Calculated properties

compound & symmetry & case & method & remark & result & lab value \\
\hline
YFe4Cu3O12 & Im-3 & spins tetrahedral & AM05 & - & calculated E_g 0.0 eV & - \\
monoclinic MnSbPoO6 & #9 & - & r²SCAN+U & - & average manganese spin moment with its induced spin polarisation included 4 μB & - \\
PtPdGe4 & P4/mmm & - & GGA-PBEsol & - & lowest optical-branch frequency at the BZ center (negative for an imaginary mode) 59.98 cm⁻¹ & - \\
monoclinic Ac2RuO6 & #14 & - & r2SCAN meta-GGA & - & E_form -2.5 eV atom⁻¹ & - \\
B1 tantalum carbide & - & - & BEEF-vdW & - & shear modulus of a randomly oriented polycrystal 219 GPa; Young's modulus (isotropic average) 536 GPa; Poisson coefficient ν in the isotropic approximation 0.225; elastic stiffness constant C11 728 GPa; elastic stiffness constant C12 123 GPa; elastic stiffness constant C13 123 GPa & shear modulus = 216 GPa (room-temperature experiment of Brown et al. 1966), Young's modulus = 560 GPa, Poisson's ratio = 0.24 (experiment of Brown et al. 1966), C11 = 550 GPa (B1, single crystal, neutron data), C12 = 150 GPa (B1, single crystal, neutron data) \\
ThTaN3 & Pm-3m & - & r2SCAN meta-GGA & - & mean atomic volume 13 A^3/atom & - \\
orthorhombic PdIn3 & #63 & - & PET-OMat-S (machine-learned potential) & - & bulk modulus B 59 GPa & - \\
orthorhombic BaLaCuSeS2 & #63 & - & r²SCAN+rVV10 & elastically unstable & C44 -12.5 GPa; C55 30.0 GPa; C66 39.0 GPa & - \\
monoclinic K4SiCN4 & #12 & - & r2SCAN meta-GGA & - & lowest optical-branch frequency at the BZ center (negative for an imaginary mode) 73.85 cm⁻¹; average ε_∞ 2.871; isotropically averaged refractive index n(λ → ∞) 1.694 & - \\
tetragonal LaCoIn2Bi & #123 & - & r²SCAN+rVV10 & metallic, and in good metals electrons carry most of the heat & ratio of bulk to shear moduli (K/G) 2.68; longitudinal sound velocity 3.53 km/s; transverse acoustic velocity 1.76 km/s; average acoustic velocity 1.98 km/s; Debye temperature 201 K; minimum lattice thermal conductivity 0.46 W/mK & - \\
cubic Cu2PtGa & #216 & - & r2SCAN meta-GGA & - & absorption cross section per unit volume of a small sphere in water from 400 to 700 nm 34 μm²/μm³; absorption cross section per unit volume of a small sphere in water from 700 to 1350 nm 1.4 μm²/μm³ & - \\
trigonal Ag2FeAlO4 & #164 & - & r²SCAN+U shifted to the HSE06 gap & - & calculated offset of the absorption onset above the band gap 0.34 eV; direct optical absorption onset E_onset at 10 μm⁻¹ 3.28 eV; direct absorption coefficient at 589 nm 0.00 per μm; η_max of an ideal 0.5 μm thick solar cell (direct transitions only) 6.2 % & - \\
orthorhombic La6GaSi2 & #71 & - & r2SCAN meta-GGA & - & number of electrons in occupied 5d states per La atom 2.2; normalized first moment of the occupied La 5d projected density of states about E_F -1.37 eV; number of electrons in occupied 4f states per La atom 0.1; normalized first moment of the occupied La 4f projected density of states about E_F -1.09 eV; number of electrons in occupied 4s states per Ga atom 1.2; normalized first moment of the occupied Ga 4s projected density of states about E_F -5.70 eV & - \\
tetragonal HfNbGa6 & #123 & - & r2SCAN meta-GGA & - & avg. Im ε_inter for λ from 800 to 2500 nm 22 & - \\
tetragonal YFeNiP2 & #119 & - & r2SCAN meta-GGA & - & nearest-neighbour bond length d(Fe–P) 2.25 Å; nearest-neighbour bond length d(Ni–P) 2.25 Å; nearest-neighbour bond length d(Y–P) 2.98 Å & - \\
Sc4GeBr6 & Pbam & - & r²SCAN+rVV10 & - & electronic DOS at the Fermi energy 0.40 per eV per atom & - \\
R-3c AlF3(01-12)/I-42m Zr3GeO8(001) & - & - & r²SCAN+rVV10 & - & work per unit area to separate the interface into two free surfaces 1.39 J/m2; smallest cross-interface atomic separation 1.90 Å; interface dipole potential step ΔV 2.95 eV & - \\
monoclinic C16H14O6Zn & #4 & - & r²SCAN+rVV10 & - & calculated E_g 2.8 eV & - \\
trigonal Hg4SSe3 & #156 & - & r2SCAN meta-GGA & - & lowest optical-branch frequency at the BZ center (negative for an imaginary mode) 18.03 cm⁻¹ & - \\
interface of K0.5Na0.5Ta0.25Sb0.75O3 with KSbO3 on K0.5Na0.5Ta0.25Sb0.75O3(001) & - & - & a dielectric-dependent hybrid with spin–orbit coupling & - & band offset VBM(first layer) − VBM(second layer) -0.215 eV; calculated energy gap of the first layer 3.942 eV; calculated energy gap of the second layer 1.374 eV & - \\
C-type lanthanum oxide & - & oxygen self-interstitial & HSE06 hybrid DFT & - & E(+/2+) - E_VBM 0.27 eV; E_CBM - E(+/2+) 4.68 eV; E(0/+) - E_VBM 0.38 eV; E_CBM - E(0/+) 4.56 eV; E(2-/0) - E_VBM 1.61 eV; E_CBM - E(2-/0) 3.34 eV & - \\
orthorhombic NaLiCdF4 & #74 & - & r2SCAN meta-GGA & - & formation energy relative to the convex hull 68 meV atom⁻¹; cohesive energy of the solid 3.78 eV atom⁻¹; ρ 3.96 g/cc & - \\
trigonal Zr3B4Bi2(0001) slab & #164 & - & r²SCAN+rVV10 & - & γ_surf 0.2 J/m2 & - \\
rhombohedral Ba2Pb(AsO4)2 & #166 & - & r2SCAN meta-GGA & - & m_e* (∥ ab) 1.0 m₀; c-axis electron effective mass 0.86 m₀ & - \\
tetragonal Ba2Cu3GaSn4 & #115 & - & r2SCAN meta-GGA & - & abs(C_Q) for Ga 17.4 MHz; maximum gallium nuclear quadrupole resonance (NQR) frequency 8.71 MHz & - \\
hexagonal Ba(NO2)2·H2O & #170 & - & r2SCAN meta-GGA & - & m_h* along c 14 m₀ & - \\
isoferroplatinum (FePt3) & - & under biaxial strain of +1.6% in the (001) plane, other dimensions fixed & MEAM (force field) & not the ground state & lowest optical-branch frequency at the BZ center (negative for an imaginary mode) 111.3 cm⁻¹ & - \\
tetragonal SrAg2GaSn & #107 & copper replacing silver, 1 of 10 replaced & r²SCAN+rVV10 & - & density of states within about 0.4 eV of the Fermi energy 0.410 states/eV per atom & - \\
trigonal CoAl3(10-10) slab & #164 & 14.6 Å thin film & BLYP & - & electron work function 3.3 eV & - \\
BaPd2S4 & P21/m & interstitial H & DD-RSH-CAM & - & E(-/+) - E_VBM 1.50 eV; E_CBM - E(-/+) 0.55 eV & - \\
hexagonal GaCr2TiN2 & #194 & double counting: fixed, bands: r2scan, kelvin: 600 & r²SCAN+DMFT at 600 K with a fixed double counting & - & magnetic-ion contribution to the states at the poorer edge of the DMFT gap (0 if there is no gap or a wide band sets it) 0.00 % & - \\
tetragonal LaNiRhGe2 & #129 & - & r2SCAN meta-GGA & - & Fermi-level DOS projected onto La 5d orbitals (per eV per La atom) 0.50; Fermi-level DOS projected onto La 4f orbitals (per eV per La atom) 0.054; Fermi-level DOS projected onto Ni 3d orbitals (per eV per Ni atom) 0.39; Fermi-level DOS projected onto Rh 4d orbitals (per eV per Rh atom) 0.30; Fermi-level DOS projected onto Ge 4s orbitals (per eV per Ge atom) 0.032; Fermi-level DOS projected onto Ge 4p orbitals (per eV per Ge atom) 0.24 & - \\